| compound | symmetry | system | functional | remark | result | experimental value |
|---|---|---|---|---|---|---|
| ZrTe5 | Cmcm | - | vdW-DF3-opt2 | - | exfoliation energy 18.19 meV/Å² | - |
| NbPt2 on top of Si(001) | - | - | r²SCAN with HSE06 band edges | this method failed its lab check | barrier height ΦBn 0.71 eV; barrier height ΦBp 0.41 eV | - |
| triclinic Bi4(BO3)4(O2) | P-1 | - | hybrid DFT (HSE06) | - | largest unsigned sphere-projected magnetic moment among oxygen sites 0.55 Bohr magnetons | - |
| PdPt2Ag | P4/mmm | - | DFT (r2SCAN) | - | plasma frequency 6.51 eV; Fermi-surface rms average of vF 5.05 ×10⁵ m/s; ρ0 × λ 6.79 ×10⁻¹⁶ Ω m²; minimum plasma frequency 6.03 eV; largest principal value of ωp 6.74 eV; ρ × λ (best axis) 6.51 ×10⁻¹⁶ Ω m² | - |
| CaMn2SnO6 | R3 | - | r²SCAN+U | - | ΔEf -2.26 eV atom⁻¹ | - |
| tetragonal MgF2(101) covered by tetragonal ZnF2(101), lattice match 3 | - | - | r²SCAN+rVV10 with HSE06 band edges | - | valence band offset of ZnF2 with respect to MgF2 0.763 eV; conduction band offset of ZnF2 with respect to MgF2 -2.71 eV | - |
| hexagonal Ta16AlC8As7 | P-6m2 | - | DFT (r2SCAN) | - | magnetic moment per atom 0.00 μ_B/atom | - |
| Fe7Co | Pmmm | - | DFT (r2SCAN) | - | mean Bader atomic volume of iron 11.5 Å^3; mean Bader atomic volume of cobalt 12.0 Å^3 | - |
| triclinic MnInCr2O6 | P1 | - | r²SCAN+U | - | Mn a-axis RMS displacement at 298 K 0.057 angstrom; b-axis RMS displacement of Mn at 298 K 0.058 angstrom; r.m.s. amplitude of thermal vibration of Mn along the c-axis at T = 298 K 0.059 angstrom; In a-axis RMS displacement at 298 K 0.061 angstrom; b-axis RMS displacement of In at 298 K 0.060 angstrom; r.m.s. amplitude of thermal vibration of In along the c-axis at T = 298 K 0.064 angstrom | - |
| hexagonal Ca3OsN3 | P6_3/m | - | DFT (r2SCAN) | - | electron count per formula unit in the interstitial region 0.07 | - |
| orthorhombic Ca2ZnSi3 | Fmmm | - | DFT (r2SCAN) | - | elastic stiffness constant C11 173 GPa; elastic stiffness constant C12 21.0 GPa; elastic stiffness constant C13 59.3 GPa; elastic stiffness constant C22 95.8 GPa; elastic stiffness constant C23 22.5 GPa; elastic stiffness constant C33 175 GPa | - |
| triclinic KScGeBr3Cl3 | P1 | - | DFT (PBEsol) | - | total (electronic + ionic) dielectric constant 11.0 | - |
| AuSn2Se | R-3m | - | r²SCAN+rVV10 | - | Au 5d contribution to N(EF) in states per eV per Au atom 0.064; Sn 5s contribution to N(EF) in states per eV per Sn atom 0.091; Sn 5p contribution to N(EF) in states per eV per Sn atom 0.50; Se 4p contribution to N(EF) in states per eV per Se atom 0.26 | - |
| rhombohedral In6WO12 | R-3 | compare: mixture | DFT (PBEsol) | - | PBEsol equilibrium volume 12.32 A^3/atom; energy of formation ΔEf (GGA-PBEsol) -1.750 eV atom⁻¹ | volume = 12.19 Å³/atom (diffraction) |
| tetragonal BeGaAlSiN4 | I-4 | (110) facet | DFT (r2SCAN) | - | γ_surf 3.34 J/m2 | - |
| CaYIr4 | P63mc | - | Eliashberg theory (on r²SCAN's linear response, with PBEsol's spin-orbit correction) | - | Sommerfeld coefficient γ (r2SCAN, SOC-corrected where applicable) 13.05 mJ/(mol K²); superconducting transition temperature from anisotropic Eliashberg theory in r2SCAN, including any correction for spin-orbit coupling 0.0 K; dimensionless e-ph coupling constant 0.38; isotropic Eliashberg Tc (r2SCAN, SOC-corrected where applicable) 0.0 K; r2SCAN λ⟨ω²⟩ with spin-orbit correction where applied 97 meV²; logarithmic average phonon frequency ω_log 14.5 meV | - |
| monoclinic CaCuO2 | C2/m | - | r²SCAN+U | - | ΔEf -2.02 eV atom⁻¹ | - |
| K2TcO2F4 | C2/m | - | DFT (r2SCAN) | - | K 3p orbital occupancy per atom 6.0; band center ε_3p − E_VBM of occupied K states -11.29 eV; Tc 4d orbital occupancy per atom 4.3; band center ε_4d − E_VBM of occupied Tc states -4.46 eV; O 2p orbital occupancy per atom 4.7; band center ε_2p − E_VBM of occupied O states -2.07 eV | - |
| K3BiBr6 | P21/c | - | hybrid DFT (HSE06) | - | computed Eg^dir 4.51 eV; computed fundamental gap including spin–orbit effects 3.35 eV; computed smallest same-k valence-to-conduction gap with SOC 3.42 eV | - |
| monoclinic LaAs2 | P2_1/c | T/K = 600 | r²SCAN+rVV10 | - | frequency below which phonons contribute 50% of κL 47 cm^-1; frequency below which phonons contribute 90% of κL 108 cm^-1 | - |
| trigonal CsPbMgCl6 | P312 | - | r²SCAN+rVV10 | - | computed band gap 0.26 eV | - |
| D03 Mg3Tb | - | (110) facet, 5.1 Å thick | PBEsol+SOC | doubtful | density of states N(E) averaged over approximately EF ± 0.2 eV 2.625 states/eV per atom | - |
| tetragonal CuMgZnAlS4 | I-4 | - | PET-MAD-S 1.6 (machine-learned potential) | - | compression modulus 73 GPa | - |
| Pd9Sn2Te | P4/mmm | - | DFT (r2SCAN) | - | real permittivity ε′ at 633 nm -6.4; dielectric loss factor ε″ at 633 nm wavelength 31 | - |